Computed values

At the DFT-PBE level, Na2O in Fm-3m shows a V/N of 14.6 Å³ per atom. When it is measured, the volume is 14.25 Å³/atom (diffraction).
At the DFT (r2SCAN) level, Ti4CuH5 in I-4m2 shows a V/N of 9.1 Å³ per atom.
At the r²SCAN+rVV10 level, Hg$_{7}$Si$_{16}$O$_{32}$Cl$_{14}$ in No. 2 shows a V/N of 18.5 Å³ per atom.
According to DFT-PBEsol, L12 LaPd$_{3}$ in No. 221 has a V/N of 17.9 Å³ per atom. Measurements on it find a volume of 18.89 Å³/atom (diffraction).
According to DFT-PBE, OsBe3B in Cm has a V/N of 9.2 Å³ per atom.
According to DFT (r2SCAN), HoPd₂In Heusler compound has a V/N of 19.0 Å³ per atom.
At the DFT (r2SCAN) level, cadmium iodate in No. 4 shows a V/N of 16.2 Å³ per atom. Experimentally, Cd(IO3)2 (P212121) has a volume of 15.86 Å³/atom (diffraction).
According to DFT (r2SCAN), Kurrol's salt (sodium metaphosphate) in No. 14 has a V/N of 12.9 Å³ per atom. As measured, it has a volume of 13.12 Å³/atom (diffraction).
According to DFT (r2SCAN), Nb$_{6}$Cu$_{4}$Ga$_{3}$ in No. 19 has a V/N of 15.0 Å³ per atom.
According to r²SCAN+rVV10, MnAlSb$_{2}$O$_{6}$ in No. 1 has a V/N of 14.3 Å³ per atom.
At the DFT (LDA) level, wurtzite zinc telluride in No. 186 shows a V/N of 27.3 Å³ per atom. Measurements on it find a volume of 27.59 Å³/atom (diffraction).
At the DFT (r2SCAN) level, GeB$_{2}$O$_{5}$ in No. 154 shows a V/N of 11.9 Å³ per atom.
At the r²SCAN+rVV10 level, CsCu$_{2}$S$_{2}$ in No. 127 shows a V/N of 26.7 Å³ per atom.
At the DFT (r2SCAN) level, TiSiC$_{2}$ in No. 156 (+2% [1$\bar{1}$00] uniaxial strain) shows a V/N of 11.8 Å³ per atom.
At the r²SCAN+rVV10 level, NaTaSe$_{2}$ in No. 194 shows a V/N of 19.9 Å³ per atom.
At the DFT-PBE level, LaAu$_{2}$Ge in No. 63 shows a V/N of 22.1 Å³ per atom.
According to PET-OMat-S (machine-learned potential), C54-titanium disilicide (+1.5% [010] uniaxial strain) has a V/N of 14.3 Å³ per atom. Experiment gives unstrained TiSi2 (Fddd) a volume of 14.14 Å³/atom (diffraction).
According to PET-OMAD-S (machine-learned potential), Al$_{2}$Mo in No. 123 has a V/N of 18.7 Å³ per atom.
According to DFT (LDA), D022 TiAl3 in I4/mmm (+1.6% uniaxial strain along [001]) has a V/N of 15.2 Å³ per atom.
According to SevenNet-0 (machine-learned potential), antifluorite Li2Se in Fm-3m (+0.5% biaxial strain in the (001) plane) has a V/N of 18.7 Å³ per atom. As measured, unstrained Li2Se (Fm-3m) has a volume of 18.05 Å³/atom (diffraction).
At the LAK level, magnesium oxide (-0.8% [001] uniaxial strain) shows a V/N of 9.2 Å³ per atom. Measurements on unstrained MgO (Fm-3m) find a volume of 9.35 Å³/atom (300 K, diffraction).
According to MACE-MPA-0 (machine-learned potential), rhombohedral Sb in R-3m (+1% uniaxial strain along [1-100]) (remark: doubtful: it relaxed to a cell whose proportions differ from the given one's by over 8%) has a V/N of 32.5 Å³ per atom. Experimentally, unstrained Sb (R-3m) has a volume of 30.14 Å³/atom (diffraction).
At the DFT-PBE level, Na$_{3}$Cr$_{4}$O$_{8}$ in No. 160 shows a V/N of 10.6 Å³ per atom.
According to r²SCAN+rVV10, BaPbCl$_{2}$F$_{2}$ in No. 99 has a V/N of 21.4 Å³ per atom.